Calculated properties

Formula & Symmetry & System & Theory & Remark & Result & observed \\
\hline
barium indium uranium oxide (Ba$_2$InUO$_6$) & I4/m & - & r²SCAN+U shifted to the HSE06 gap & - & refractive index at long wavelengths 2.00; electronic permittivity 4.00; refractive index at 589 nm 2.04; birefringence at long wavelengths 0.014; birefringence at 589 nm 0.015; Abbe number 39 & - \\
γ-GaSe & R3m & - & HSE06 & - & calculated least direct gap 1.84 eV; calculated band gap with spin-orbit coupling 1.82 eV & band gap = 2.0 eV \\
zirconium molybdenum carbide (Zr$_2$Mo$_2$C$_3$) & R3m & neutral Mo vacancy (3-fold site), 28-atom supercell, referenced to the pure elements & PET-MAD-S 1.6 (machine-learned potential) & - & formation energy 2.9 eV & - \\
Cs$_4$NiPdSbP$_3$ & P2$_1$/m & - & r²SCAN & - & calculated least direct gap 0.73 eV & - \\
Na2HgSnI6 & R3 & - & r²SCAN+rVV10 & - & energy above hull 41 meV/atom; cohesive energy 2.32 eV/atom; density 4.81 g/cm³; formation energy with spin-orbit coupling -0.792 eV/atom & - \\
MnNi$_4$Zn intermetallic & C2/m & - & r²SCAN & - & states at the Fermi level per eV per atom of its element (Mn 3d) 0.29; states at the Fermi level per eV per atom of its element (Ni 3d) 0.83; states at the Fermi level per eV per atom of its element (Zn 3d) 0.018 & - \\
Sc$_6$MnSn$_2$ intermetallic & P$\bar{6}$2m & - & r²SCAN & - & plasma frequency 2.04 eV; rms Fermi velocity 2.27 ×10⁵ m/s; resistivity times mean free path 31.9 ×10⁻¹⁶ Ω m²; lowest plasma frequency 1.18 eV; highest plasma frequency 3.12 eV; resistivity times mean free path along best axis 15.9 ×10⁻¹⁶ Ω m² & - \\
Ag$_2$HgSnSe$_2$S$_2$ & C2 & (100)-oriented surface & r²SCAN+rVV10 & - & surface energy 0.3 J/m2 & - \\
La3Mo2O10 & P1 & - & r²SCAN+U and HSE06 & signs depend on the cell's orientation & piezoelectric stress coefficient (e31) -0.42 C/m²; piezoelectric stress coefficient (e32) -0.16 C/m²; piezoelectric stress coefficient (e33) 0.04 C/m²; piezoelectric stress coefficient (e34) 0.25 C/m²; piezoelectric stress coefficient (e35) -0.32 C/m²; piezoelectric stress coefficient (e36) 0.27 C/m² & - \\
cobalt phosphide (CoP$_2$) & P2$_1$/c & - & rev-vdW-DF2 & - & calculated least direct gap 0.47 eV & band gap = 0.34 eV (powder, temperature dependence of resistivity) \\
Y8C3OS3 & R-3m & - & r²SCAN & - & states at the Fermi level 0.32 per eV per atom & - \\
Zr6CuAs2 & - & (10-10) film, about 13 Å thick (on the ordered crystal's own axes), with Ti for the outermost Zr & PBEsol+DMFT & - & largest lasting moment of a d shell in the paramagnet 0.528 μB; largest instantaneous moment of a d shell 1.696 μB; mass enhancement of the quasiparticles 1.147 & - \\